DFT results

1. BiScSe3 in P21/m, no. 11, at a temperature of 600 K: r²SCAN+rVV10 phonon frequency below which 50% of the heat is carried for a grain size of 100 nm 38 cm⁻¹, phonon frequency below which 90% of the heat is carried for a grain size of 100 nm 141 cm⁻¹
2. Ca2Ga1.5Al0.5O5 in Ima2, no. 46, substitutionally disordered alloy: HSE06 theoretical SOC-corrected band gap 4.38 eV, theoretical Eg bowing factor -0.21 eV
3. Na2Np2VS6 in C2/m, no. 12: r2SCAN E above hull 50 meV/atom, atomization energy per atom 4.71 eV atom⁻¹, density ρ 4.89 g/cc, formation energy per atom including spin-orbit coupling -1.682 eV atom⁻¹
4. Lu(SeO3)Cl in Pnma: an estimate of Ce³⁺'s light (r²SCAN+U ΔSCF and a learned potential's force constants, scaled to measurement) estimated Eem (Ce³⁺, 5d→4f) 3.43 eV
5. Co3NiGeSi3 in R3, no. 146: r²SCAN+rVV10 formation enthalpy -0.37 eV atom⁻¹
6. Sc5MnCu4(110) slab in P4/mmm, no. 123, film 9.0 angstroms in thickness: r2SCAN avg. NN distance rNN 2.659 angstrom, vertical distance between the film's topmost and bottommost nuclei 7.045 angstrom, minimum interatomic distance 2.631 angstrom
7. Sc5Ni4Ga in P4/mmm: r2SCAN reflectance (λ = 450 nm) 39 %, reflectance (λ = 550 nm) 40 %, reflectance (λ = 633 nm) 39 %, reflectance (λ = 650 nm) 39 %
8. Co2Pd3Ni3 in Pmmm, no. 47: SevenNet-l3i5 (machine-learned potential) bulk modulus B 186 GPa
9. FeP4 in P21/c, no. 14: HSE06 theoretical minimum direct energy gap 1.83 eV, theoretical SOC-corrected band gap 1.39 eV [experiment: FeP4 (monoclinic, P21/c): band gap = 0.32 eV (300 K, thermal gap, twice the resistivity activation energy, resistivity vs temperature)]
10. ZrTa2AlC2 in P63/mmc, no. 194: r2SCAN N_4d(EF) of Zr in states/(eV·Zr atom) 0.18, N_5d(EF) of Ta in states/(eV·Ta atom) 0.44, N_3p(EF) of Al in states/(eV·Al atom) 0.071, N_2p(EF) of C in states/(eV·C atom) 0.11
11. Ca2HoTaO6 in P21/c, no. 14, at a temperature of 300 K: r2SCAN a-axis lattice thermal conductivity 3.0 W m⁻¹ K⁻¹, b-direction phonon thermal conductivity kph 2.9 W m⁻¹ K⁻¹, c-axis lattice thermal conductivity 3.1 W m⁻¹ K⁻¹
12. Tb2CrN4 in P21/m: r2SCAN (remark: 4f levels left out) E above hull 47 meV/atom, density ρ 7.55 g/cc
13. Sc2Ir3Ga in P63/mmc, no. 194: r2SCAN Fermi-level density of states 0.43 per eV per atom
14. V2Si2O7 in Fd-3m, no. 227, at a temperature of 300 K: r²SCAN+U frequency ω at which the normalized cumulative κL reaches 50% 145 cm⁻¹, frequency ω at which the normalized cumulative κL reaches 90% 603 cm⁻¹
15. La3PdO6 in R-3, no. 148, at a temperature of 300 K: r2SCAN frequency ω at which the normalized cumulative κL reaches 50% 45 cm⁻¹, frequency ω at which the normalized cumulative κL reaches 90% 130 cm⁻¹
16. Pr2US5 in Pnma, no. 62: r2SCAN number of 5d electrons per praseodymium atom in filled states 1.8, number of 6d electrons per uranium atom in filled states 2.3, number of 5f electrons per uranium atom in filled states 2.8, occupied U 5f band centre relative to the VBM -1.00 eV, number of 3p electrons per sulfur atom in filled states 4.6, occupied S 3p band centre relative to the VBM -3.12 eV
17. CoAlF5 in C2/m: r²SCAN+U mean Co Bader volume 9.9 Å3, mean Al Bader volume 3.0 Å3, mean F Bader volume 13.7 Å3
18. ordered Mg0.75Zn0.25Se in R-3m, no. 166: TASK CBM effective mass 0.34 m_e
19. ordered CaIn0.75Al0.25 in P4/mmm, no. 123: r2SCAN first-neighbor distance r(Ca–Al) 3.25 angstrom, first-neighbor distance r(Ca–In) 3.31 angstrom
20. Ca3ZnO in Pm-3m, -1% biaxial strain in the (110) plane: HSE06 theoretical band gap 0.00 eV
21. Rb4CoSi2O7 in P-1, no. 2: r²SCAN+U valence-band effective DOS at 300 K 4.6e+20 cm^-3, energy offset ΔE to the next same-spin valence band 1.07 eV, energy separation between the spin-up and spin-down valence-band maxima 0.97 eV
22. KLaTi2O6 in C2/m, no. 12: r2SCAN minimum optical phonon frequency ω_min at the Γ point (imaginary modes negative) 36.45 cm⁻¹, mean electronic dielectric constant ε∞ 3.490, orientationally averaged refractive index in the long-wavelength limit 1.868
23. La2ZnSe4 in Fd-3m, no. 227: r²SCAN+rVV10 principal EFG component Vzz at the La site 5.76 ×10²¹ V/m², ηQ(La) 0.00, magnitude of the La quadrupole coupling constant 28.7 MHz, La NQR frequency ν_NQR (highest line) 6.15 MHz, principal EFG component Vzz at the Zn site 0.00 ×10²¹ V/m², principal EFG component Vzz at the Se site 15.9 ×10²¹ V/m²
24. Rb4BeAs2 in R-3m: r²SCAN+rVV10 cell volume per atom 37.6 Å3/atom
25. Ag6ZnSn in P-1, no. 2: r2SCAN formation enthalpy 0.07 eV atom⁻¹
26. CdSbO2Cl in P21/m, no. 11: PBEsol vt (polycrystal) 1.850 km/s, θD^el 237.3 K
27. MgAgZn2 in Pmmn, no. 59: r2SCAN elastic shear modulus 31.8 GPa, elastic modulus 84.1 GPa, transverse contraction ratio 0.32, density ρ 6.82 g/cc, bulk modulus under hydrostatic loading 76.7 GPa, universal anisotropy index A^U 0.88
28. Ir3Ga2B in Pmm2, no. 25: PBEsol minimum optical phonon frequency ω_min at the Γ point (imaginary modes negative) 57.15 cm⁻¹
29. Sb2TeSe2(0001)/Cu2O(111): r²SCAN+rVV10 ideal work of separation (W_sep) 0.78 J m-2, shortest nearest-neighbor distance across the interface 2.20 angstrom
30. K2Pa2PuTe6 in C2/m: r²SCAN+rVV10 first-neighbor distance r(Pa–Te) 3.11 angstrom, first-neighbor distance r(Pu–Te) 3.18 angstrom, first-neighbor distance r(K–Te) 3.49 angstrom
31. RbAgPbCl4 in P21/m, no. 11: r²SCAN+rVV10 principal EFG component Vzz at the Rb site -1.60 ×10²¹ V/m², ηQ(Rb) 0.10, magnitude of the Rb quadrupole coupling constant 5.17 MHz, Rb NQR frequency ν_NQR (highest line) 2.59 MHz, principal EFG component Vzz at the Ag site -10.2 ×10²¹ V/m², ηQ(Ag) 0.10
32. C13H12N2O in P-1, no. 2: r²SCAN+rVV10 second-order elastic constant C45 0.8 GPa, second-order elastic constant C46 0.3 GPa, second-order elastic constant C56 0.8 GPa